r2SCAN run on Mg₅Rh₂ (R3̄m) finished: volume = 17 Å³ per atom; vs experimental value: Mg5Rh2 (P63/mmc): volume 18.09 Å³/atom (diffraction)
rMS-RPBEl run on ZrW₂MoSi₈ (Pmmm) finished: volume = 14 Å³ per atom
CHGNet 0.3.0 (machine-learned potential) run on HfFeNi6 (P4/mmm), +1% uniaxial strain along [001] finished: volume = 12 Å³ per atom
r2SCAN run on BiMnO3 (Pnma) finished: volume = 12 Å³ per atom
mBEEF run on δ-Al₃Ni₂ finished: volume = 13 Å³ per atom
HSE06+D3 run on C₁₈H₁₀Cl₂O₂S₂ (P1̄), under 8 GPa finished: volume = 9 Å³ per atom; vs experimental value: C18H10Cl2O2S2 (P-1) at ambient pressure: volume 11.20 Å³/atom (130 K, diffraction)
PET-OMAD-S (machine-learned potential) run on Ru₅AuGa₆ (Immm) finished: volume = 14 Å³ per atom
r2SCAN+rVV10 run on K3TlBi2S6 (C2/m) finished: volume = 26 Å³ per atom
r2SCAN+rVV10 run on Y₆SnSb₅ (C2/m) finished: volume = 30 Å³ per atom
r2SCAN run on Ti₂BiSb₃ (Fmm2), +0.5% biaxial strain parallel to (001) finished: volume = 22 Å³ per atom
r2SCAN run on K2ZrRe2N6 (C2/m) finished: volume = 17 Å³ per atom
r2SCAN run on Zr₂Rh₅Si₃ (Cmc2₁) finished: volume = 15 Å³ per atom
r2SCAN+rVV10 run on TlAc₄Te₃ (I4/mmm) finished: volume = 38 Å³ per atom
r2SCAN+U run on Ba₂CoSbO₆ (I4/mmm) finished: volume = 13 Å³ per atom
r2SCAN run on Ba2LaCu6 (P6/mmm) finished: volume = 23 Å³ per atom
r2SCAN run on Ag₃Au₈Al₂ (P2/m) finished: volume = 18 Å³ per atom
r2SCAN run on ScIrRhAl (I-4m2) finished: volume = 15 Å³ per atom
r2SCAN run on Y₆Ag₅Au (Cmmm) finished: volume = 24 Å³ per atom
r2SCAN run on MgHfN₂ (Pnma) finished: volume = 13 Å³ per atom
vdW-DF3-opt1 run on CdSnGe2As4 (I-4) finished: volume = 27 Å³ per atom
r2SCAN+rVV10 run on Rb₂CaCd₂S₄ (C2/m) finished: volume = 27 Å³ per atom
r2SCAN run on LaCe₂YN₄ (P2/m) finished: volume = 16 Å³ per atom
optB88-vdW run on CaAgP (P6₃/mmc) finished: volume = 21 Å³ per atom; vs experimental value: CaAgP (P-62m): volume 19.93 Å³/atom (diffraction)
MACE-MPA-0 (machine-learned potential) run on BaIrGeO₆ (P312), -1% biaxial strain parallel to (0001) finished: volume = 15 Å³ per atom
RPBE run on TiAu₂ (I4/mmm) finished: volume = 18 Å³ per atom; vs experimental value: volume 16.74 Å³/atom (diffraction)
PET-MAD-S 1.6 (machine-learned potential) run on V5Zn2Al (I4/mmm) finished: volume = 14 Å³ per atom
r2SCAN+rVV10 run on C₃₈H₂₂Br₂N₂O₆Zn (P1̄) finished: volume = 10 Å³ per atom
r2SCAN+rVV10 run on Na2UO4 (P2/m) finished: volume = 15 Å³ per atom; vs experimental value: Na2UO4 (Pccn): volume 14.49 Å³/atom (diffraction)
r2SCAN run on NaNiPu₂S₄ (Cmcm) finished: volume = 22 Å³ per atom
GFN1-xTB (tight binding) run on InAl₂P₃ (I4̄m2), under 4 GPa finished: volume = 22 Å³ per atom
r2SCAN run on Sc2ZrNiCu2Ga3 (Ima2) finished: volume = 16 Å³ per atom
optPBE-vdW run on Hf₂OsAl₃ (P6₃/mmc) finished: volume = 17 Å³ per atom